Computed values

compound; symmetry; system; method; result; measured
La7Al; Fm-3m; -; r2SCAN meta-GGA; computed Eg 0.00 eV; -
GaZr2Te4; P2/m; -; r2SCAN+rVV10; "Drude plasma frequency 2.83 eV; √⟨v_F²⟩ 4.87 ×10⁵ m/s; ρ0λ product 31.0 ×10⁻¹⁶ Ω m²; lowest free-carrier plasma energy 1.65 eV; largest principal plasma frequency 3.33 eV; resistivity–mean free path product along the best axis 22.3 ×10⁻¹⁶ Ω m²"; -
Mg3(AsO4)2; P21/c; -; r2SCAN meta-GGA; "mean phonon frequency ⟨ω⟩ for Mg atoms 329 1/cm; mean phonon frequency ⟨ω⟩ for As atoms 339 1/cm; mean phonon frequency ⟨ω⟩ for O atoms 480 1/cm"; -
Sc2Te2Se; C2/c; -; r2SCAN+rVV10; net spin moment 0.00 μB/atom; -
hexagonal DyAuIn; P-62m, no. 189; -; DFT (PBEsol); "shear modulus G 41 GPa; tensile modulus 109 GPa"; -
monoclinic C4H16B10; C2/c, no. 15; -; r2SCAN+rVV10; E(VB) − E(VB−1) 0.00 eV; -
rhombohedral Cs2V3MoF12; R-3m, no. 166; -; r2SCAN+U; "Cs-site Vzz -0.13 ×10²¹ V/m²; EFG asymmetry (Cs) 0.00; Cs quadrupolar coupling magnitude 0.011 MHz; highest Cs NQR frequency 0.002 MHz; V-site Vzz 1.37 ×10²¹ V/m²; EFG asymmetry (V) 0.69"; -
orthorhombic LaCu10Ag; Pmmm, no. 47; -; r2SCAN meta-GGA; "Drude plasma frequency 4.12 eV; √⟨v_F²⟩ 5.68 ×10⁵ m/s; ρ0λ product 17.2 ×10⁻¹⁶ Ω m²; lowest free-carrier plasma energy 3.45 eV; largest principal plasma frequency 5.07 eV; resistivity–mean free path product along the best axis 12.2 ×10⁻¹⁶ Ω m²"; -
YPb3/ZnO(0001); -; -; r2SCAN meta-GGA; specific interface energy γi -2.14 J/m^2; -
trigonal IrSeF; P3m1, no. 156; -; rev-vdW-DF2; computed Eg 1.01 eV; -
monoclinic CdMnSe2; Cm, no. 8; (001)-plane biaxial strain: -0.8%; PBE0; net spin moment 0.00 μB/atom; -
alpha-iron(II) sulphate; Cmcm, no. 63; -; r2SCAN+U; cell volume per atom 11.9 Å³ per atom; FeSO4 (Pnma): volume 11.81 Å³/atom (293 K, diffraction)
tetragonal ordered Zr0.5Ti1.5Mn; P4/mmm, no. 123; Co dopant on a Mn site, x_Co = 12.5%; r2SCAN+rVV10; D(E) averaged from about 0.4 eV below to about 0.4 eV above EF 0.938 states/eV per atom; -
orthorhombic BaCaZnP2; Cmc21, no. 36; temp. 600 K; r2SCAN+rVV10; "κ_lat 1.4 W/(m·K); isotopically pure lattice thermal conductivity 1.4 W/(m·K); κL at 100 nm grain size 1.1 W/(m·K); lattice thermal diffusivity αL 0.87 mm²/s; heat capacity at constant volume (Cv) 1.66 MJ/(m³ K); heat-capacity-weighted anharmonic phonon linewidth as a percentage of frequency 4.6"; -
monoclinic Y3GeOS; P21/m, no. 11; -; r2SCAN meta-GGA; cell volume per atom 22.5 Å³ per atom; -
tetragonal Sc2Ge; P4/nmm, no. 129; -; r2SCAN meta-GGA; "occupation n_3d per Sc atom 1.8; centroid of the occupied Sc 3d PDOS (EF = 0) -1.46 eV; occupation n_4s per Ge atom 1.4; centroid of the occupied Ge 4s PDOS (EF = 0) -8.52 eV; occupation n_4p per Ge atom 3.5; centroid of the occupied Ge 4p PDOS (EF = 0) -2.31 eV"; -